Simulation summary

GeAsSe (C2/m), P on Se's site / r2SCAN+rVV10 with HSE06 band edges / ZPL (h⁺ capture at q = -1): 0.84 eV / relaxation energy for hole capture in charge state -1: 0.14 eV / mean phonon energy of the q → q + 1 hole-capture transition with q = -1: 21 meV / lower bound on the Huang–Rhys factor S for hole capture in charge state -1: 6.7 / classical NMP hole-capture barrier (initial charge state -1): 0.86 eV / vertical emission energy for radiative hole capture by the -1 state: 0.70 eV
NiAs-type NbS (P6<sub>3</sub>/mmc), uniaxial [1-100] strain of +3% / HSE12 / cell volume per atom: 15 A^3/atom [expt.: unstrained NbS (P63/mmc): volume = 15.42 Å³/atom (diffraction)]
non-crystalline As–Te–Se (8 at.% As, 84 at.% Te and 8 at.% Se) / r2SCAN+rVV10 (remark: a learned potential made the glass) / harmonic vibrational heat capacity per unit mass at 500 K: 0.207 J g⁻¹ K⁻¹ / harmonic vibrational heat capacity per unit mass at 600 K: 0.207 J g⁻¹ K⁻¹
AgBTe<sub>2</sub> (I-42d) / r2SCAN / cell volume per atom: 24 A^3/atom
6R-TaS2 (R3m), -0.8% uniaxial strain along [1-100] / r2SCAN+D3(BJ) / density of states N(E) averaged over approximately E<sub>F</sub> ± 0.2 eV: 0.556 states/eV per atom / strain energy: 0.743 meV per atom / applied uniaxial stress (σ > 0 for tension): -1.513 GPa
ilmenite-type NiMnO3 (R-3) / HSE06 / size of the largest magnetic moment inside any manganese atomic sphere: 2.59 Bohr magnetons / size of the largest magnetic moment inside any nickel atomic sphere: 1.68 Bohr magnetons [expt.: ordered moment = 2.2 μB (for Mn, neutron diffraction), ordered moment = 1.8 μB (for Ni, neutron diffraction)]
GaPt<sub>2</sub>Sb (P-6m2) / r2SCAN / unscreened plasma frequency: 6.91 eV / RMS Fermi velocity: 9.88 ×10⁵ m/s / ρ·λ: 10.4 ×10⁻¹⁶ Ω m² / lowest free-carrier plasma energy: 5.36 eV / ħω_p (max): 7.56 eV / product of resistivity and electron mean free path along the most favourable axis: 8.70 ×10⁻¹⁶ Ω m²
Ga<sub>2</sub>HfPd<sub>2</sub> (Pmmn) / r2SCAN / ⟨V<sub>Bader</sub>⟩(Hf): 14.7 Å3 / ⟨V<sub>Bader</sub>⟩(Pd): 18.6 Å3 / ⟨V<sub>Bader</sub>⟩(Ga): 14.6 Å3
orthorhombic CrO<sub>3</sub>Y / r2SCAN+rVV10 / ΔE<sub>f</sub>: -3.3 eV atom⁻¹
As<sub>2</sub>Bi<sub>4</sub>S<sub>3</sub> (P-3m1) / r2SCAN / r2SCAN-calculated gap in the absence of spin-orbit effects: 0.81 eV
GaLiMg<sub>2</sub> (Fm-3m) / r2SCAN / real part of the dielectric function at 633 nm: 9.0 / ε<sub>2</sub> at 633 nm: 65
C<sub>12</sub>H<sub>14</sub>N<sub>4</sub>O<sub>6</sub> (P-1) / r2SCAN+rVV10 / effective hole mass parallel to b: 1.8 m_0
CrPd2Si3 (Pmc21) / r2SCAN / shear elastic modulus: 86.2 GPa / Young's modulus: 223 GPa / lateral contraction ratio ν: 0.29 / ρ<sub>calc</sub>: 7.06 g/cm^3 / inverse volume compressibility: 177 GPa / universal anisotropy factor A<sub>U</sub>: 0.81
H<sub>6</sub>PdRb<sub>2</sub> (Fm-3m), (001) in-plane biaxial strain of +0.5% / PBEsol (remark: doubtful) / electron band mass: 0.71 m_0
CaIO<sub>6</sub>Y (P-31c) / r2SCAN / E_above_hull: 41 meV per atom / atomization energy per atom: 4.79 eV atom⁻¹ / ρ<sub>calc</sub>: 4.63 g/cm^3 / SOC-corrected formation energy: -2.054 eV atom⁻¹
PdS<sub>8</sub>V<sub>4</sub> (P6<sub>3</sub>/mmc) / HSE06 / size of the largest magnetic moment inside any vanadium atomic sphere: 1.31 Bohr magnetons
PdTe<sub>2</sub>Zr<sub>6</sub> (P-62m) / r2SCAN / real part of the dielectric function at 633 nm: 1.1 / ε<sub>2</sub> at 633 nm: 23
CoFeMnO<sub>4</sub> (P4<sub>1</sub>22) / r2SCAN+U / Co 3d orbital occupancy per atom: 7.2 / band center ε_3d − E<sub>VBM</sub> of occupied Co states: -3.62 eV / Mn 3d orbital occupancy per atom: 4.9 / band center ε_3d − E<sub>VBM</sub> of occupied Mn states: -4.36 eV / Fe 3d orbital occupancy per atom: 5.6 / band center ε_3d − E<sub>VBM</sub> of occupied Fe states: -7.09 eV
B<sub>4</sub>O<sub>8</sub>Ti (Pnma) / HSE06 / signed distance to the hull of all other phases (positive above): 82 meV per atom
Cu<sub>2</sub>S<sub>2</sub>Se<sub>2</sub>SiZn (Fmm2), at 2 gigapascals / PBEsol (remark: without LO-TO splitting) / highest phonon wavenumber at q = 0 (without LO–TO splitting): 465 cm⁻¹
OTi<sub>3</sub> (P312), calculated at 600 K / r2SCAN (remark: metallic, and in good metals electrons carry most of the heat; the lattice part leaves out scattering by electrons, so may be too high) / lattice heat conductivity: 7.7 W/(m·K) / phonon thermal conductivity of the isotopically pure crystal: 7.8 W/(m·K) / polycrystalline lattice thermal conductivity (100 nm grain size): 5.9 W/(m·K) / lattice thermal diffusivity: 2.6 mm²/s / volumetric heat capacity at constant volume: 2.93 MJ/(m³ K) / anharmonic phonon linewidth as a percentage of phonon frequency (weighted by heat capacity): 1.4
S<sub>2</sub>Sb<sub>2</sub>Te (R-3m), (0001) in-plane biaxial strain of -1.5% / PET-OMAD-S+D3(BJ) (machine-learned potential) / strain energy: 2.055 meV per atom / direction-averaged in-plane stress σ<sub>ip</sub> (positive for tension): -0.908 GPa
β-Ga2O3/β-Al0.75In0.25GaO3 on β-Ga2O3(010) / a dielectric-dependent hybrid + SOC (remark: this method failed a lab check: barrier for holes) / valence band step from β-Al<sub>0.75</sub>In<sub>0.25</sub>GaO<sub>3</sub> to β-Ga<sub>2</sub>O<sub>3</sub>: -0.0178 eV
GeLa<sub>6</sub>Sb<sub>2</sub> (Amm2) / r2SCAN+rVV10 / shortest La–Ge bond length: 3.08 angstrom / shortest La–Sb bond length: 3.30 angstrom / smallest lanthanum–lanthanum separation d<sub>min</sub>: 3.39 angstrom
As<sub>3</sub>In<sub>5</sub>Se<sub>3</sub> (Pmm2), mobile holes (h⁺) / r2SCAN + SOC (remark: The undoped crystal's own electrons and holes change the coefficient by 10 μV/K or more up to 10¹⁹ per cm³ at 600 K and up to 10¹⁹ at 900 K, and the second set's often at heavier doping and lower temperature too. Those values, of which some even have their sign reversed, hang on the gap, and on giving electrons and holes the same relaxation time. r2SCAN usually makes a gap too narrow. HSE06 gives these bands a gap of 0.85 eV) / Seebeck coefficient S at T = 600 K and doping concentration 1e+18 cm⁻³: 83 uV/K / Seebeck coefficient S at T = 600 K and doping concentration 1e+19 cm⁻³: 403 uV/K / Seebeck coefficient S at T = 600 K and doping concentration 1e+20 cm⁻³: 220 uV/K / Seebeck coefficient S at T = 600 K and doping concentration 1e+21 cm⁻³: 66 uV/K
beta-NaFeO2-type GeN<sub>2</sub>Zn, calculated at 600 K / r2SCAN / cubic anharmonic force as a percentage of the harmonic force at classical thermal displacements: 20 / four-phonon percentage of the total scattering rate of heat-carrying phonons: 8 / percentage contribution of tunneling to thermal conductivity: 1
C<sub>4</sub>OZr<sub>5</sub> (Immm) / r2SCAN / absorption cross section per unit volume of a small sphere in water from 400 to 700 nm: 14 μm²/μm³ / absorption cross section per unit volume of a small sphere in water from 700 to 1350 nm: 13 μm²/μm³
B<sub>3</sub>N<sub>2</sub>P (I-4m2) / PBEsol / min. optical phonon freq. at Γ (imag. as negative): 347.7 cm⁻¹ / mean clamped-ion dielectric constant: 8.192 / n<sub>∞</sub> (orientational average): 2.862
HITeTi (R3m) / r2SCAN+rVV10 shifted to the HSE06 gap / computed absorption threshold measured from the band-gap energy: 0.52 eV / direct optical absorption onset E<sub>onset</sub> at 10 μm⁻¹: 2.13 eV / direct absorption coefficient at 589 nm: 8.8 per μm / ideal solar conversion efficiency of a 0.5 micron thick PV cell without phonon-assisted absorption: 15.6 %
TiRu2P3 (Pnma), no spin / r2SCAN+rVV10 / ΔE<sub>f</sub>: -0.8 eV atom⁻¹
BeSe (P-3m1) / B1WC / computed lowest direct band-gap energy E<sub>dir</sub>: 5.241 eV [expt.: BeSe (zincblende, F-43m): smallest direct gap = 5.5 eV (direct gap at zone centre)]
Be<sub>3</sub>Cd<sub>4</sub>O<sub>12</sub>SSi<sub>3</sub> (P-43n), calculated at 300 K / r2SCAN / lattice heat conductivity: 7.0 W/(m·K) / phonon thermal conductivity of the isotopically pure crystal: 7.1 W/(m·K) / polycrystalline lattice thermal conductivity (100 nm grain size): 3.2 W/(m·K) / lattice thermal diffusivity: 3.3 mm²/s / volumetric heat capacity at constant volume: 2.09 MJ/(m³ K) / anharmonic phonon linewidth as a percentage of phonon frequency (weighted by heat capacity): 1.3